r²SCAN predicts that KB6 (Pm-3m, no. 221) has an E_form of -0.1 eV/atom.

PBEsol gives LiRuCl6 (P-1, no. 2) an E_form of -0.8 eV/atom.

r²SCAN gives BaRuO3 (P3, no. 143) a max. atomic moment of 0.69 μB, a net magnetization of 0.00 T and an energy of the lowest non-ferromagnetic order relative to the ferromagnetic state of -27 meV per magnetic atom. In experiments on BaRuO3 (3C cubic perovskite, Pm-3m), the saturation moment per atom is 0.16 μB.

r²SCAN+rVV10 with HSE06 band edges predicts that the CaMg2Bi2(0001)/BaSnO3(100) heterojunction, lattice match 2 has a valence band step from BaSnO3 to CaMg2Bi2 of 3.60 eV and a conduction band step from BaSnO3 to CaMg2Bi2 of 1.59 eV.

PBEsol gives Cs2WOCl5 (I4mm) a wavenumber of the lowest-lying optical phonon at the Brillouin zone centre (negative if imaginary) of 24.70 cm⁻¹.

r²SCAN+SOC gives Cu2InGaTe2Se2 (C2, no. 5) (remark: The undoped crystal's own electrons and holes change the coefficient by 10 μV/K or more up to 10¹⁹ per cm³ at 600 K and up to 10¹⁹ at 900 K, and the second set's often at heavier doping and lower temperature too. Those values, of which some even have their sign reversed, hang on the gap, and on giving electrons and holes the same relaxation time. r2SCAN usually makes a gap too narrow. HSE06 gives these bands a gap of 0.84 eV) a smallest eigenvalue of the σ/τ tensor at zero doping and 300 K of 0.0047 ×10¹⁸ per Ω m s, a smallest eigenvalue of the σ/τ tensor at zero doping and 600 K of 0.18 ×10¹⁸ per Ω m s and a smallest eigenvalue of the σ/τ tensor at zero doping and 900 K of 0.73 ×10¹⁸ per Ω m s.

r²SCAN gives Zr2Ga2Al (Fdd2, no. 43) an intraband plasma frequency of 3.32 eV, a √⟨v_F²⟩ of 3.81 ×10⁵ m/s, a product of resistivity and mean free path of 18.4 ×10⁻¹⁶ Ω m², a minimum plasma frequency of 2.62 eV, a maximum plasma frequency of 3.85 eV and a resistivity–mean free path product along the best axis of 14.6 ×10⁻¹⁶ Ω m².

r²SCAN+rVV10 predicts that P42/mnm MgSb2O6(100) on Pm-3m BaSnO3(100) has a work of separation (WoS) of 1.52 J/m², a minimum atom–atom distance between film and substrate of 1.90 Å and an interface dipole potential step ΔV of 2.05 eV.

r²SCAN predicts that Cs2RbMgF6 (Fm-3m, no. 225) has an E above hull of 67 meV/atom, a cohesive energy (E_coh) of 3.81 eV/atom and a density of 4.07 g/cm³.

HSE06 gives GeS (Fddd) a theoretical E_gap of 1.2 eV. As measured, GeS (Pnma) has a band gap of 1.77 eV (298 K).

HSEsol gives LaSc7In8Se16 (C2/m, no. 12) a mean atomic volume of 25 Å³/atom.

r²SCAN+rVV10 predicts that C4H9NaO7 (P-1) has a vibrational Helmholtz energy A_vib at 50 K of 194 meV/atom, a vibrational Helmholtz energy A_vib at 100 K of 192 meV/atom, a vibrational Helmholtz energy A_vib at 200 K of 185 meV/atom, a vibrational Helmholtz energy A_vib at 298 K of 174 meV/atom, a vibrational Helmholtz energy A_vib at 600 K of 117 meV/atom and a vibrational Helmholtz energy A_vib at 1000 K of 1 meV/atom.

r²SCAN+rVV10 with HSE06 band edges predicts that Pnma GeS(100) on R-3 YI3(0001) has a valence band step from YI3 to GeS of 1.59 eV and a conduction band step from YI3 to GeS of -0.10 eV.

r²SCAN+U gives orthorhombic LuFeO3 (Pnma) an E above hull of 0.0 meV/atom and a density of 8.44 g/cm³. As measured, LuFeO3 (Pnma) has a density of 8.46 g/cm³ (single crystal, X-ray density, X-ray diffraction).

r²SCAN+U gives FeInF6 (P-31c, no. 163) (at 300 K) a median mean free path of heat-carrying phonons of 23 nm, a median v_g (heat carriers) of 2.6 km/s and a median τ_ph (heat carriers) of 9.2 ps.

r²SCAN+rVV10 shifted to the HSE06 gap gives C14H28MnN2O12S2 (P-1, no. 2) a direct absorption edge (α = 1 μm⁻¹) of 6.43 eV, a theoretical optical absorption onset relative to E_g of 1.42 eV, a direct absorption edge (α = 10 μm⁻¹) of 6.53 eV, a direct absorption coefficient at 589 nm of 0.00 per μm and an ideal PCE at 0.5 μm absorber thickness (direct transitions only) of 0.0 %.